DFT results

crystal; symmetry; case; functional; remark; result; lab value
TlVO2(TeO3); Pna2_1, No. 33; -; HSE06 hybrid DFT; -; calculated direct gap Eg^dir 3.56 eV; -
Zn3STe2; I-4m2, No. 119; -; DFT-LDA; -; electron effective mass m* 0.09 m₀; -
LiCrSe2; P6_3/mmc, No. 194; -; r2SCAN meta-GGA; -; formation energy per atom -1.06 eV per atom; -
MgCuAs; P4/nmm, No. 129; -; r2SCAN meta-GGA; -; atomic volume 16.4 Å^3/atom; volume = 16.31 Å³/atom (diffraction)
LiMnAlAs2; P-4m2; -; r2SCAN meta-GGA; -; "highest magnetic moment on any atom 3.90 μB; saturation magnetisation μ_0M_s 0.00 T; lowest energy among non-FM spin configurations, referenced to FM -235.2 meV per magnetic atom"; -
IrO2; P42/mnm; at 9 GPa; PET-OMAD-S (machine-learned potential); without LO-TO splitting; highest optical phonon frequency at Γ 824 1/cm; IrO2 (rutile, P42/mnm) at ambient pressure: highest zone-centre phonon = 752 cm⁻¹ (Raman scattering)
nickeline (nickel arsenide); -; -; DFT (PBEsol); -; atomic volume 13.9 Å^3/atom; volume = 14.07 Å³/atom (diffraction)
LiGdW2B6; Pm, No. 6; -; r2SCAN meta-GGA; -; "density 8.98 g/cm^3; cohesive energy 6.28 eV per atom; DOS at EF 0.19 per eV per atom"; -
rock-salt titanium carbide; Fm-3m, No. 225; shear strain of +3.38% between the [110] and [001] directions; GFN1-xTB (tight binding); -; lowest optical phonon frequency at Γ (imaginary shown as negative) 371.5 1/cm; -
HfPtSi; F-43m; -1.5% biaxial strain in the (111) plane; GW (G0W0@PBE); -; calculated direct band gap 2.636 eV; -
Sr3PbSe4; Pm-3m, No. 221; -; HSE06@PBE; -; calculated band gap 1.74 eV; -
Be(NH2)Br; C222_1, No. 20; -; an optimally tuned hybrid (PBE-based); -; "tuned short-range Hartree–Fock exchange fraction 47.5 %; Wannier spread Ω of the orbital used for tuning 2.14 Å²"; -
LaPd2Bi2; P4/nmm; -; r2SCAN meta-GGA; -; total magnetic moment per atom 0.00 μB per atom; -
BaSrTiGeO6; R3m, No. 160; -; r2SCAN meta-GGA; -; atomic volume 11.9 Å^3/atom; -
NaBeN; P6_3/mmc, No. 194; -; DD-RSH-CAM; -; calculated smallest vertical gap relative to the band gap Eg, both from DD-RSH-CAM 0.00 eV; -
Cs2ZrSeCl4; Immm, No. 71; -; r2SCAN meta-GGA; -; low-frequency dielectric constant 6.5; -
ScGaAl2O6; R3, No. 146; -; HSE06 hybrid DFT; -; calculated band gap 6.57 eV; -
Ni2ZrSi2; I4/mmm, No. 139; -; DFT-LDA; -; atomic volume 13.1 Å^3/atom; volume = 13.61 Å³/atom (diffraction)
NiGa2S4 (nickel gallium sulfide); C2/m, No. 12; +0.5% strain applied along the [010] axis; TPSS; -; largest on-site spin moment 1.228 μB; -
RuIrCuAl; P4mm, No. 99; -; DFT (PBE); -; "DOS within ~0.2 eV of EF 0.903 states/eV per atom; Fermi velocity averaged over the Fermi surface 2.649 10⁵ m/s"; -
MgTi2Rh5Pd4; Pmm2, No. 25; -; r2SCAN meta-GGA; -; "density 10.17 g/cm^3; energy relative to the most stable decomposition products 29 meV atom⁻¹; cohesive energy 5.14 eV per atom; DOS at EF 0.64 per eV per atom"; -
ordered Sc0.25Ga0.25Al0.5N; I-4, No. 82; -; PET-OMat-S (machine-learned potential); -; atomic volume 11.9 Å^3/atom; -
kesterite CZTS; -; -; HSE06 hybrid DFT; -; calculated direct gap Eg^dir 1.31 eV; -
Cr2UO6; P-31m, No. 162; -; HSE06 hybrid DFT; -; calculated direct gap Eg^dir 2.74 eV; -
NbRh; P4/mmm, No. 123; -; r²SCAN+rVV10; -; formation energy per atom -0.45 eV per atom; -
BeCrO4 (beryllium chromate); P3_121, No. 152; temperature: 300; Boltzmann equation in r²SCAN; -; "orientationally averaged κ_lat at 300 K from r2SCAN 2.2 W m-1 K-1; lattice thermal conductivity along the least conductive direction at 300 K (BTE, r2SCAN) 1.88 W m-1 K-1; ratio of maximum to minimum directional lattice thermal conductivity at 300 K from the Boltzmann transport equation with the r2SCAN functional 1.53; mean relative phonon linewidth at 300 K (BTE, r2SCAN) 4.4 %; r2SCAN BTE coherent share of κ_lat at 300 K 29 %"; -
L1₁-ordered PtCu; -; +3% strain applied along the [0001] axis; DFT (PBEsol); doubtful; DOS within ~0.2 eV of EF 0.411 states/eV per atom; -
SnNbCl7; Cm; -; r²SCAN+rVV10; -; formation energy per atom -1.41 eV per atom; -
fluorite-type strontium fluoride; -; under 10 GPa pressure; SCAN; -; calculated band gap 8.12 eV; -
Li2MgPd3In2; R3m, No. 160; -; r²SCAN+rVV10; -; total magnetic moment per atom 0.00 μB per atom; -
InAl2P2As; I-4m2, No. 119; -; PET-OMat-S+D3(BJ) (machine-learned potential); -; "lowest optical phonon frequency at Γ (imaginary shown as negative) 75.43 1/cm; Tr(κL)/3 at 300 K 27.66 W m-1 K-1; lattice thermal conductivity κ⊥ (normal to c) at 300 K 31.68 W m-1 K-1; lattice thermal conductivity (κxx + κyy + κzz)/3 at 300 K with one isotope per element 27.73 W m-1 K-1"; -
O3-LCO; -; -; PET-MAD-S 1.6 (machine-learned potential); -; atomic volume 8.0 Å^3/atom; volume = 8.04 Å³/atom (298 K, diffraction)